When Li$_6$Sr$_3$Ta$_2$O$_{11}$ (Pmma, No. 51) is calculated with r2SCAN, the Froehlich coupling parameter of the electron polaron is 3.50, the conduction-band polaron binding energy is 252 meV, the electron polaron mass is 2.8 m_0, the hole–LO-phonon Fröhlich coupling α$_h$ is 5.57 and the effective longitudinal optical phonon frequency is 68 meV. We ran r2SCAN on CaRhIrGe$_2$ (I$\bar{4}$m2, No. 119) and found that its Re(ε) at 633 nm is 2.4 and its absorptive part ε$_2$ of the complex permittivity for 633 nm light is 15. When CoIrF6 (R-3) (at 3 GPa) is calculated with HISS, the largest local magnetic moment (spin contribution) is 2.749 Bohr magnetons. We ran r2SCAN on NbPd$_5$Zn$_4$ (P4/mmm, No. 123) and found that its d$_{NN}$(Pd–Zn) is 2.64 angstrom and its d$_{NN}$(Nb–Pd) is 2.84 angstrom. When a Cl-on-S substitution (ClS) in Ti$_2$S$_3$ (R$\bar{3}$, No. 148) (1/18 substitution) is calculated with r2SCAN+SOC (remark: doubtful: it includes the strain energy of another functional's geometry), the ΔE$_{sub}$ is 0.04 eV. We ran r2SCAN on FrSbTeO$_6$ (Imma, No. 74) and found that its energy above the convex hull is 0.0 meV per atom, its ρ$_{calc}$ is 6.98 g/cm³ and its formation enthalpy with spin-orbit coupling is -1.491 eV atom⁻¹. When a C2/m NbAs$_2$ (001)/P3$_1$21 Te (10$\bar{1}$0) junction is calculated with r2SCAN+rVV10, the shortest interatomic distance across the interface is 2.72 angstrom and the interfacial dipole is -0.41 eV. We ran r2SCAN on Sc$_3$SnN (Pm$\bar{3}$m, No. 221) and found that its mean Bader charge on scandium atoms is 1.46 e, its mean Bader charge on tin atoms is -2.29 e and its mean Bader charge on nitrogen atoms is -2.08 e. When Ba$_2$Mn$_3$O$_5$ (Immm, No. 71) is calculated with SevenNet-0 (machine-learned potential), the arithmetic mean of the Voigt and Reuss shear moduli is 36.89 GPa, the Young's modulus E in the Hill approximation is 95.71 GPa, the ν$_H$ is 0.297, the aggregate compressional wave velocity V$_P$ is 4.816 km s⁻¹, the S-wave velocity of the polycrystalline material is 2.588 km s⁻¹ and the Debye temperature derived from elastic moduli is 343.9 K. When Fe$_4$Rh$_3$Pt$_2$ (C2/m, No. 12) is calculated with r2SCAN, the d ln M/d ln V is 0.39 and the bulk modulus (K) is 216 GPa. When Zr2RuPtBi2 (I-42d) is calculated with r2SCAN, the Froehlich coupling parameter of the electron polaron is 0.164, the conduction-band polaron binding energy is 4.3 meV, the electron polaron mass is 0.22 m_0, the hole–LO-phonon Fröhlich coupling α$_h$ is 0.273, the hole polaron stabilization energy is 7.2 meV and the effective longitudinal optical phonon frequency is 26 meV. When AgCrSe2 (R3m) is measured, the highest zone-centre phonon is 263.7 cm⁻¹ (single crystal, in the basal plane, 14 K, infrared reflectivity). We ran r2SCAN on AgCrSe$_2$ (R3m, No. 160) (remark: without LO-TO splitting) and found that its top zone-centre optical mode is 266 cm^-1.